Calculated properties

Within r²SCAN+rVV10, Hf–Ta–Al–O glass (11.6 at.% Hf, 11.6 at.% Ta, 9.9 at.% Al and 66.9 at.% O) (remark: a learned potential made the glass) is found to have a material density of 7.420 g/cm3, a modulus of elasticity of 135 GPa, an average coordination number of the cations of 5.70, an average bond distance of 1.995 Å and a ΔEf of -3.31 eV atom⁻¹.
germanium dioxide (space group C2/m) was studied in r²SCAN shifted to the HSE06 gap, where its refractive index n (λ → ∞) equals 1.89, its ion-clamped dielectric constant equals 3.56, its n at 589 nm equals 1.91, its optical anisotropy Δn in the long-wavelength limit equals 0.095, its 589 nm birefringence equals 0.095 and its Vd equals 54. Experimentally, GeO2 (P42/mnm) has an electronic permittivity of 4.4 (along c). Experimentally, GeO2 (amorphous) has a refractive index of 1.607 (at 589 nm). Experimentally, GeO2 (hexagonal, P3121) has a size of the birefringence of 0.04.
Within r²SCAN, ScRh2In (space group P4/mmm) is found to have a plasma frequency of 2.57 eV, an rms Fermi velocity ⟨v_F²⟩^(1/2) of 6.12 ×10⁵ m/s, a bulk resistivity × electron mean free path of 47.3 ×10⁻¹⁶ Ω m², a minimum plasma frequency of 2.35 eV, a maximum Drude plasma frequency of 2.96 eV and a ρ × λ (best axis) of 34.7 ×10⁻¹⁶ Ω m².
Ra4AcThMo2O12 (space group Cc) was studied in HSE06, where its theoretical minimum direct band gap equals 1.70 eV, its D_calc equals 8.50 g/cm3 and its decomposition energy ΔEd (compound minus competing phases) equals 15 meV per atom.
calcium pyroniobate (space group P-31m) was studied in G0W0 with spin-orbit coupling, where its theoretical band gap Eg equals 7.35 eV. Experimentally, Ca2Nb2O7 (phase not stated) has a band gap of 4.3 eV (powder).
The (010) surface of Sr2SnO4 (space group Cmce) (ending in O over Sr) was studied in r²SCAN, where its surface energy per unit area equals 0.82 J/m².
Within r²SCAN+rVV10 with HSE06 band edges, Ir(001) in contact with ZnWO4(010) (wolframite structure) is found to have an n-type SBH of 0.86 eV.
Within r²SCAN+U, Co2Pt2O7 (space group Fd-3m) (at 600 K) is found to have a force from third-order IFCs as % of that from second-order IFCs at classical thermal displacements of 17, a percent 4-phonon contribution to τ⁻¹ of heat-carrying phonons of 12 and a percentage of κ_lat carried by phonon coherences of 19.
Sr6Cu(CN2)2N3 (space group P21/c) was studied in r²SCAN, where its theoretical band gap Eg equals 1.50 eV.
Within r²SCAN, Zr3B4 (space group Immm) is found to have a formation enthalpy of -0.87 eV atom⁻¹.
Within r²SCAN+rVV10 with HSE06 band edges, Fm-3m InTe(100) on I4/mmm Ca4Sb2O(001) (remark: this method failed a lab check: a barrier's change between two metals on one substrate) is found to have an n-type SBH of 0.78 eV and a p-type SBH of 0.58 eV.
Within r²SCAN, LaNiGe2 (space group Cmmm) is found to have a cell volume per atom of 19.4 Å3/atom.
Within r²SCAN shifted to the HSE06 gap, LaCuSnS3 (space group Pnma) is found to have a theoretical E_onset − Eg of 0.04 eV, a photon energy at which the direct absorption coefficient reaches 10 μm⁻¹ of 2.60 eV, a direct absorption coefficient at 589 nm of 2.2 per μm and an ideal solar conversion efficiency of a 0.5 micron thick PV cell without phonon-assisted absorption of 25.5 %.
Within r²SCAN+rVV10, Ba2AsAt (space group R-3m) is found to have a cell volume per atom of 42.5 Å3/atom.
NaLi2PO4 (space group Pnma) was studied in r²SCAN, where its energy offset between the first and second valence bands equals 0.00 eV.
Y3Mg2RuIr2Zn (space group Amm2) was studied in r²SCAN, where its N(EF) with SOC equals 0.33 per eV per atom and its cohesive energy including spin-orbit coupling equals 4.55 eV atom⁻¹.
Within PBEsol+DMFT, a neutral Mn vacancy in Tl2MnSnTe4 (space group I-42m) (32-atom cell) (remark: not the ground state) is found to have a largest screened d-shell local moment in the paramagnetic phase of 4.745 μB and an instantaneous d-shell moment (maximum over sites) of 4.774 μB.
Sr2Ti2O5 (space group P4/mmm) was studied in r²SCAN, where its DOS within ~0.4 eV of EF equals 0.328 states/eV per atom.
Within r²SCAN, Ni14RhGa (space group Amm2) is found to have a Js of 0.67 T and a spin polarization P at the Fermi energy of -67 %.
Mg2In5 (space group C2/c) was studied in r²SCAN, where its unscreened Drude plasma frequency ħω_p equals 7.11 eV, its minimum Drude plasma frequency over polarization directions equals 6.84 eV, its position of the lowest plasmon resonance equals 11.23 eV, its localised surface plasmon Q factor (−ε1/ε2) for 633 nm light equals 3.1, its opaque-surface solar absorptance α_sol equals 9 % and its daylight transmission at 10 nm thickness equals 16 %.
SrCa6O(PO4)4 (space group R-3m) was studied in r²SCAN, where its magnetization M equals 0.00 μB per atom.
YZr2Rh3 (space group P4/mmm) was studied in r²SCAN, where its formation enthalpy equals -0.85 eV atom⁻¹.
Within r²SCAN, InNp2F8 (space group C2/m) is found to have a magnetization M of 0.64 μB per atom.
Li2AgAsSeS3 (space group Cm) (-2.4% biaxial strain in the (100) plane) was studied in r²SCAN, where its ΔE vs. the undeformed cell equals 6.489 meV per atom and its average in-plane stress (σxx + σyy)/2 (tensile > 0) equals -1.880 GPa.